Fr2IF (P4/nmm) was studied in r2SCAN+rVV10, where its electron effective mass in the ab plane equals 0.32 m₀ and its electron m* (∥ c) equals 0.40 m₀.
Within r2SCAN+U, LiNiScF6 (P4_2nm, no. 102) is found to have a mean Li Bader volume of 3.0 Å3, a mean Ni Bader volume of 8.8 Å3, a mean Sc Bader volume of 8.1 Å3 and a mean F Bader volume of 13.8 Å3.
Within r2SCAN, FeRhSb6 (C2/m, no. 12) is found to have a N_3d(EF) of Fe in states/(eV·Fe atom) of 0.12, a N_4d(EF) of Rh in states/(eV·Rh atom) of 0.029, a N_5s(EF) of Sb in states/(eV·Sb atom) of 0.005 and a N_5p(EF) of Sb in states/(eV·Sb atom) of 0.032.
La2Th (I4/mmm, no. 139) was studied in r2SCAN, where its (ρλ)_max (worst transport axis) equals 15.7 ×10⁻¹⁶ Ω m².
Within r2SCAN, a neutral Ge interstitial in SnGe3Si6 (I-4m2) (30-atom cell, from the pure elements) is found to have an E_f of 3.9 eV.
Ag2InGaS4 (I-4, no. 82) was studied in r2SCAN, where its κL along the highest-κ direction at room temperature (r2SCAN, BTE) equals 0.85 W/(m K).
Within r2SCAN, NiRuPt2 (Pmmm, no. 47) is found to have a 11 component of the elastic stiffness tensor in Voigt notation of 446 GPa, a 12 component of the elastic stiffness tensor in Voigt notation of 180 GPa, a 13 component of the elastic stiffness tensor in Voigt notation of 124 GPa, a 22 component of the elastic stiffness tensor in Voigt notation of 341 GPa, a 23 component of the elastic stiffness tensor in Voigt notation of 163 GPa and a 33 component of the elastic stiffness tensor in Voigt notation of 444 GPa.
Within r2SCAN, Sr2CaRh4Sb3 (P-4m2, no. 115) is found to have a N_4d(EF) of Sr in states/(eV·Sr atom) of 0.46, a N_3d(EF) of Ca in states/(eV·Ca atom) of 0.24, a N_4d(EF) of Rh in states/(eV·Rh atom) of 0.75, a N_5s(EF) of Sb in states/(eV·Sb atom) of 0.028 and a N_5p(EF) of Sb in states/(eV·Sb atom) of 0.60.
N-type conduction in half-Heusler ThPtSn was studied in r2SCAN+SOC (remark: The undoped crystal's own electrons and holes change the coefficient by 10 μV/K or more up to 10¹⁸ per cm³ at 600 K and up to 10¹⁹ at 900 K, and the second set's often at heavier doping and lower temperature too. Those values hang on the gap, and on giving electrons and holes the same relaxation time. HSE06 gives these bands a gap of 0.95 eV), where its highest power factor normalised by the relaxation time at room temperature equals 29 ×10¹⁰ W/(m K² s), its highest power factor normalised by the relaxation time at 600 K equals 85 ×10¹⁰ W/(m K² s) and its highest power factor normalised by the relaxation time at 900 K equals 130 ×10¹⁰ W/(m K² s).
Within r2SCAN, LaYV2O8 (I-4m2) (at 6 GPa) is found to have a static dielectric constant ε0 of 11.
Within r2SCAN, K3Ag2MgF9 (P4/mmm, no. 123) is found to have a L* value of 76, a color coordinate a* of -2, a yellowness (b*) of 94 and a chroma C* of 94.
Y2AuZn3 (Fmmm, no. 69) was studied in r2SCAN, where its volume-normalized absorption cross section of a small nanosphere in water (400–700 nm) equals 31 μm²/μm³ and its volume-normalized absorption cross section of a small nanosphere in water (700–1350 nm) equals 5.5 μm²/μm³.
V2GaSn2 (Cmce, no. 64) was studied in r2SCAN, where its V/N equals 18 Å^3/atom. When V2GaSn2 (Cmce) is measured, the volume is 17.69 Å³/atom (diffraction).
Within r2SCAN+U shifted to the HSE06 gap, FeGa2(PO4)3 (C2) is found to have a refractive index along the b axis at 589 nm of 1.63, a n(589 nm) at 37° from the a axis of 1.66 and a RI at 589 nm (37° from the c axis) of 1.67.
cubic BP (110)/hexagonal BaAgSb (10-10) was studied in r2SCAN+rVV10 with HSE06 band edges, where its Ev(BP) - Ev(BaAgSb) equals -1.52 eV and its Ec(BP) - Ec(BaAgSb) equals 0.07 eV.
A H interstitial defect in 3R-LaCuO2 was studied in DD-RSH-CAM (remark: further charges may be stable), where its charge-state transition level (1+/1−) referenced to the VBM equals 3.02 eV and its charge-state transition level (1+/1−) under the CBM equals 1.75 eV.
Within MS0, CrAu3 (Pm-3m) (spins parallel) is found to have a net spin moment of 1.1 Bohr magnetons per atom.
Within PET-OMat-S (machine-learned potential), the BeCdSe2 (110) surface (Pmc2_1, no. 26) (13.5 Å thick) is found to have an E_surf of 0.2 J/m^2.
AgInGa4 (C2/m, no. 12) was studied in r2SCAN, where its interband ε2 at 3 eV equals 9.4 and its interband ε2 at 5 eV equals 2.3.
Within r2SCAN, Li3MnZr2Se6 (C2/m, no. 12) is found to have a per-atom electron population of the occupied Mn(3d) states of 5.4, an occupied Mn 3d band centre relative to EF of -3.85 eV, a per-atom electron population of the occupied Zr(4d) states of 2.7, a per-atom electron population of the occupied Se(4p) states of 4.9 and an occupied Se 4p band centre relative to EF of -3.96 eV.
NaCoSeS (R3m, no. 160) was studied in r2SCAN, where its ΔE(VB1–VB2) equals 0.00 eV.
Within r2SCAN, Sn7Se5Te2 (R-3m, no. 166) (applied [11-20]–[0001] shear of +6.75%) is found to have a lowest ω_opt(Γ) (< 0 if imaginary) of -68.65 1/cm.
Within HSE06, Cd2HgS3 (P63mc) is found to have a calculated largest eigenvalue gap in the neighborhood of the Fermi level of 1.443 eV and a calculated gap between the highest occupied and lowest unoccupied levels of 1.443 eV.
Within r2SCAN+U, LaV(PO4)2 (C2, no. 5) is found to have a VB1–VB2 splitting in the spin channel of the VBM of 0.34 eV.